Computed values

PdSSe₂Y₄ (space group P2/m) | HSE06 hybrid DFT | calculated band-gap energy: 0.0 eV
nickel vanadium telluride NiVTe₄ (space group C2/m) | r2SCAN+rVV10 | calculated band-gap energy: 0.0 eV
CHf₃N₃Ti (space group Immm) | HSE06 hybrid DFT | calculated band-gap energy: 0.0 eV
bismuth chromium uranium oxide BiCrUO₆ (space group P3̄1c) | HSE06 hybrid DFT | calculated band-gap energy: 3.0 eV
orthorhombic Sb₂Se₃ | rev-vdW-DF2 | calculated band-gap energy: 0.8 eV [experiment: band gap 1.2 eV (orthorhombic, 0 K, approximate)]
potassium sodium lanthanum bromide KNaLa₂Br₈ (space group P2/m) | HSE06 hybrid DFT | calculated band-gap energy: 4.8 eV
tetragonal AgCl₂Cs | r2SCAN meta-GGA | calculated band-gap energy: 2.8 eV [experiment: AgCl2Cs (Cmcm): band gap 4.17 eV (powder, UV-vis absorption)]
monoclinic HfO₂, shear strain of +1.12% between the [001] and [010] directions | GW (G0W0@r2SCAN) | calculated band-gap energy: 5.8 eV [experiment: unstrained HfO2 (monoclinic, P21/c): band gap 5.7 eV]